Computed values

## FeIr₂Zn (space group P4/mmm)
SOGGA results
remark: not the ground state
longitudinal speed of sound in a polycrystal: 5.026 km/s
transverse speed of sound in a polycrystal: 2.677 km/s
elastic Debye temperature: 379.6 K

## B2 ZnY
PET-MAD-S 1.6 (machine-learned potential) results
longitudinal speed of sound in a polycrystal: 4.385 km/s
transverse speed of sound in a polycrystal: 2.439 km/s
elastic Debye temperature: 285.5 K
experimental value: Debye temperature = 306.8 K (single crystal, from elastic constants, single-crystal elastic constants)

## ordered GaP₀.₆As₀.₄ (space group Cm)
r2SCAN results
longitudinal speed of sound in a polycrystal: 5.745 km/s
transverse speed of sound in a polycrystal: 3.404 km/s
elastic Debye temperature: 405.6 K

## Sr₂SnPtO₆ (space group Fm3̄m)
PET-OMAD-S (machine-learned potential) results
longitudinal speed of sound in a polycrystal: 6.041 km/s
transverse speed of sound in a polycrystal: 3.372 km/s
elastic Debye temperature: 477.5 K

## ordered Sr₀.₅Ca₁.₅Pt₃Zn (space group R3m)
PBEsol results
longitudinal speed of sound in a polycrystal: 4.121 km/s
transverse speed of sound in a polycrystal: 2.160 km/s
elastic Debye temperature: 272.8 K

## CaAgRhH₆ (space group F4̄3m)
PET-OMAD-S (machine-learned potential) results
longitudinal speed of sound in a polycrystal: 4.439 km/s
transverse speed of sound in a polycrystal: 2.346 km/s
elastic Debye temperature: 373.5 K

## Mn₄PtNi (space group Cmmm)
PBEsol results
remark: doubtful
longitudinal speed of sound in a polycrystal: 5.372 km/s
transverse speed of sound in a polycrystal: 3.259 km/s
elastic Debye temperature: 472.4 K

## Mg₃Ca (space group Fm3̄m)
r2SCAN results
longitudinal speed of sound in a polycrystal: 5.655 km/s
transverse speed of sound in a polycrystal: 3.250 km/s
elastic Debye temperature: 363.3 K